r2SCAN gives Ra6Sb2Se3 (space group C2/m) a volume of 48.8 Å³/atom.
LDA gives gray tin (Sn) a volume of 34.3 Å³/atom. As measured, it has a volume of 34.19 Å³/atom (diffraction).
PET-OMAD-S (machine-learned potential) predicts that Ca$_{3}$PbSe$_{4}$ (space group Pm$\bar{3}$m, cubic) has a transverse speed of sound in a polycrystal of 2.391 km/s and an elastic Debye temperature of 266.4 K.
PBEsol gives NaN$_{3}$ (space group R$\bar{3}$m, rhombohedral) (remark: doubtful: a reported test of magnetic order or of stability may not show what is said of it) a mean electron effective mass of 1.48 m_e.